C₉H₁₅F₃O₃ (P6₃); r²SCAN+rVV10; distance to the convex hull 264 meV atom⁻¹; E_coh per atom 4.34 eV atom⁻¹; mass per unit volume 1.51 g cm⁻³
amorphous As₆Ge₂₆Sb₁₀Se₃₃.₆Te₂₄.₄; r²SCAN+D3 (remark: a learned potential made the glass); form. energy -0.067 eV atom⁻¹
monoclinic ZrO₂ (P2₁/c), Ga–Hf complex (Ga_Zr–Hf_Zr); r2SCAN (remark: the host may rearrange around Ga_Zr–Hf_Zr(+1); the host may rearrange around Ga_Zr–Hf_Zr(+2)); ε(2+/+) − Ev -0.30 eV
Pt2AuS4 (P2/m); r2SCAN; electron effective mass along [010] 0.26 m₀; electron effective mass at 11° from [101] 0.31 m₀; electron effective mass at 7° from [101̄] 0.46 m₀
ZnGeS₃O₁₂ (R3c); r2SCAN; electron polaron coupling constant α 2.41; polaron binding energy E_pol (electron) 164 meV; electron-polaron mass m_pol 0.76 m₀; effective LO phonon energy ħω_LO 66 meV
ScNa₃F₆ (P2₁/c), holes; r²SCAN + SOC (remark: The holes are so heavy that they may hop rather than move in bands, which the calculation assumes); (S²σ/τ)_max at T = 300 K 3.8 ×10¹⁰ W/(m K² s)
Ag2HgSiTeS3 (Cm); HSE06 + SOC; intrinsic conductivity normalised by the relaxation time τ at 600 K 0.00012 ×10¹⁸ per Ω m s; intrinsic conductivity normalised by the relaxation time τ at 900 K 0.0077 ×10¹⁸ per Ω m s
FeB-type PtY; r²SCAN+D3; ΔEf -1.3 eV atom⁻¹; vs lab value: formation enthalpy = -208 kJ/mol, or -1.078 eV/atom (powder, direct synthesis calorimetry at 1473 K)
Al₅Zn₂Ag₄ (C2/m); r2SCAN; unscreened free-carrier plasma energy ħω_p 5.64 eV; minimum unscreened plasma energy over polarizations 5.26 eV; lowest plasmon excitation energy 11.96 eV; plasmonic FOM (−Re ε/Im ε) at 633 nm 0.27; solar-weighted absorptance of an optically thick sample 30 %; fraction of daylight transmitted by a 10-nm-thick film 11 %
CuSrBaSb₂ (Cmc2₁); PBEsol; Debye temperature ΘD from the average sound velocity 181.2 K
NbLuGe₄ (Amm2), on the lattice of LuHfGe4; r²SCAN+SOC; calculated band gap Eg 0.0 eV
Sn₂LaSr (P4/mmm); r2SCAN; interband ε2 at 3 eV 13; interband ε2 at 5 eV 6.5